Simulation summary

With r²SCAN, we obtain for antimony-121 Mössbauer spectra of yttrium magnesium antimonide YMg14Sb (Amm2, #38) a δIS (Sb, rel. to InSb) of -0.47 mm/s, a quadrupole coupling eQV_zz at the Sb site of 8.34 mm/s, a Vzz(Sb) of -19.0 ×10²¹ V/m² and an asymmetry parameter η of the Sb EFG tensor of 0.63.
Calculations on Cu2CdMnS4 (I-42m) with r²SCAN yield an avg. Bader charge (Cu) of 0.64 e, an avg. Bader charge (Cd) of 0.93 e, an avg. Bader charge (Mn) of 1.23 e and an avg. Bader charge (S) of -0.86 e.
With r²SCAN, we obtain for the silver aluminum tin selenide AgAlSnSe4 (I-4, #82) a lowest Γ-point phonon frequency excluding acoustic modes (imaginary reported as negative) of 45.83 1/cm, an average electronic part of the relative permittivity of 6.921, an isotropic average of the lattice thermal conductivity tensor at 300 K of 1.965 W/mK, a basal-plane (⊥ c) lattice thermal conductivity at T = 300 K of 1.876 W/mK, a lattice contribution to the c-axis thermal conductivity at 300 K of 2.144 W/mK and a Tr(κL)/3 at 300 K with zero isotopic mass variance of 1.978 W/mK.
Calculations on the scandium aluminum oxide Sc6Al2O (Fm-3m, #225) with MACE-MPA-0 (machine-learned potential) yield an E_f of -0.9 eV/atom.
Calculations on intermetallic CoNi2Pt (I-4m2, #119) with r²SCAN (remark: metallic, and in good metals electrons carry most of the heat) yield a Debye temperature TD of 371 K and an amorphous limit of the lattice thermal conductivity of 1.1 W/mK.
With r2SCAN + spin-orbit coupling, we obtain for AgC3O2N4H3 (P-1) a r2SCAN Eg w/ SOC of 3.27 eV.
Calculations on the beryllium tin antimonide BeSnSb2 (I-42d, #122) with r2SCAN+rVV10 yield a ΔE_hull of 0.0 meV per atom, a cohesive energy Ec of 3.26 eV/atom, a crystal density of 5.54 g/cc and a ΔHf (incl. SOC) of -0.024 eV/atom.
Calculations on Ca3ScHf2As6 (C2/m) with r²SCAN yield an avg. Bader charge (Ca) of 1.42 e, an avg. Bader charge (Sc) of 1.68 e, an avg. Bader charge (Hf) of 1.89 e and an avg. Bader charge (As) of -1.62 e.
Calculations on the lithium europium germanide LiEuGe2 (Pnma, #62) with r²SCAN yield a stiffness coefficient c44 of 42.8 GPa, a stiffness coefficient c55 of 35.3 GPa and a stiffness coefficient c66 of 49.0 GPa.
With r²SCAN, we obtain for the lithium rhodium hydride Li4RhH5 (I4/mmm, #139) a spectral reflectance R(λ) at 450 nm of 11 %, a spectral reflectance R(λ) at 550 nm of 25 %, a spectral reflectance R(λ) at 633 nm of 37 % and a spectral reflectance R(λ) at 650 nm of 41 %.
With r²SCAN, we obtain for a lutetium-for-yttrium substitution in Y4SiSb2 (I-42d, #122) (1 in 16) a substitution energy E_sub of 0.3 eV.
With r2SCAN+rVV10, we obtain for glassy Ge0.32As0.12Te0.28Se0.28 (remark: a learned potential made the glass; its conductivities tend to be high) a κ_min (Cahill-Pohl, 300 K) of 0.27 W/mK, a high-temperature minimum thermal conductivity (Cahill model) of 0.28 W/mK, a longitudinal elastic wave speed of 2.33 km/s and a transverse sound velocity of 1.27 km/s.
With r²SCAN, we obtain for AgGaSe2O8 (C2/m, #12) (-3% biaxial strain in the (001) plane) a lowest Γ-point phonon frequency excluding acoustic modes (imaginary reported as negative) of 46.06 1/cm, an average electronic part of the relative permittivity of 3.308 and a zero-frequency electronic refractive index (directional average) of 1.819.
Calculations on ordered MnAl1.5Ga1.5 (C222, #21) (-1.2% biaxial strain in the (001) plane) with HSE yield a theoretical VBM–CBM gap of 0.0 eV.
With r2SCAN+U, we obtain for the silver zinc iron fluoride AgZnFeF6 (P-31c, #163) a ΔE to next VB (same spin) of 0.00 eV.
Calculations on intermetallic La3NiIr2Zn3 (P-62m, #189) with r²SCAN yield a hyperbolic spectral bandwidth Δ(ħω) of 0.00 eV and a ⟨ε2^inter⟩ (800–2500 nm) of 41.
Calculations on Sc substituting for Nb in Y2NbIr3 (P63/mmc) (1 in 6) with r2SCAN+SOC (remark: doubtful: it includes the strain energy of another functional's geometry) yield a substitution energy E_sub of -0.4 eV.
With r²SCAN, we obtain for Cs2SnBr4I2 (I4/mmm, #139) an E_f of -1.5 eV/atom.
With r2SCAN+rVV10, we obtain for AgIn3Sb2Te2 (P-4m2, #115) a stiffness coefficient c11 of 73.8 GPa, a stiffness coefficient c12 of 23.9 GPa, a stiffness coefficient c13 of 37.4 GPa, a stiffness coefficient c33 of 59.4 GPa, a stiffness coefficient c44 of 22.2 GPa and a stiffness coefficient c66 of 11.1 GPa.
Calculations on O on F's site in ScF3 (Pm-3m) with r2SCAN with HSE06 band edges yield an emission bandwidth at 300 K for electron capture by a center of charge 0 of 0.89 eV.
With r²SCAN, we obtain for the thulium rhodium germanide Tm4Rh7Ge6 (Im-3m, #229) a stiffness coefficient c11 of 258 GPa, a stiffness coefficient c12 of 102 GPa and a stiffness coefficient c44 of 98.3 GPa.
In the lab, ZrSe2 (P-3m1) shows a smallest direct gap of 1.61 eV. Calculations on the zirconium selenide ZrSe2 (P63/mmc, #194) with sX-LDA (remark: doubtful: the gap is so narrow that the bands may be crossed or inverted) yield a theoretical minimum direct band gap of 1.083 eV.
Calculations on intermetallic Ti2Nb2CoAl7 (Imm2, #44) with PET-OMat-S (machine-learned potential) yield an E_f of -0.4 eV/atom.
With r2SCAN with HSE06 band edges, we obtain for a vacancy on the phosphorus sublattice in strontium calcium zinc phosphide SrCaZnP2 (Cmc21, #36) (site 4a at 0 0.42 0.8, in the growth that favours it most) (remark: further charges may be stable) a midgap formation energy of 1.03 eV.